Within DFT (r2SCAN), YCoGa₅ (P4/mmm, No. 123) is found to have a plasma energy of 4.8 eV, a root mean square Fermi speed of 0.75 ×10⁶ m/s, a coupling weighted logarithmic mean phonon energy of 15 meV, a coupling weighted root mean square phonon energy of 18 meV, a lambda times mean square phonon energy of 98 meV² and a phonon energy below which half of lambda lies of 16 meV.

Within DFT (r2SCAN), Y₄PtGa₁₂ (Im3̄m, No. 229) is found to have a plasma energy of 3.6 eV, a root mean square Fermi speed of 0.64 ×10⁶ m/s, a states of both spins at Fermi level of 0.22 per eV per atom, an electron phonon coupling lambda of 0.34, a transport electron phonon coupling of 0.34 and a phonon energy below which half of the transport coupling lies of 15 meV.

As measured, Pd2Si (P-62m) has a plasma energy of 2.8 eV (Drude fit to optical constants). Within DFT (r2SCAN), Pd₂Si (Pnma, No. 62) is found to have a plasma energy of 4.3 eV, a root mean square Fermi speed of 0.73 ×10⁶ m/s, a states of both spins at Fermi level of 0.18 per eV per atom, an electron phonon coupling lambda of 0.32, a transport electron phonon coupling of 0.31 and a phonon energy below which half of the transport coupling lies of 10 meV.

Within DFT (r2SCAN), TiGeSi (Cmcm) is found to have a plasma energy (a) of 3.3 eV, a plasma energy (b) of 2.0 eV and a plasma energy (c) of 3.6 eV.

La3MgO (Pm-3m) was studied in DFT (r2SCAN), where its plasma energy equals 4.4 eV, its root mean square Fermi speed equals 0.53 ×10⁶ m/s, its states of both spins at Fermi level equals 0.71 per eV per atom, its electron phonon coupling lambda equals 0.44, its transport electron phonon coupling equals 0.43 and its phonon energy below which half of the transport coupling lies equals 10 meV.

Within DFT (r2SCAN), HoZn3 (Pnma) is found to have a plasma energy (a) of 3.8 eV, a plasma energy (b) of 4.3 eV and a plasma energy (c) of 3.2 eV.

Mg₂PtSi (P6₃/mmc, No. 194) was studied in DFT (r2SCAN), where its plasma energy equals 4.6 eV, its root mean square Fermi speed equals 0.83 ×10⁶ m/s, its coupling weighted logarithmic mean phonon energy equals 18 meV, its coupling weighted root mean square phonon energy equals 24 meV, its lambda times mean square phonon energy equals 160 meV² and its phonon energy below which half of lambda lies equals 16 meV.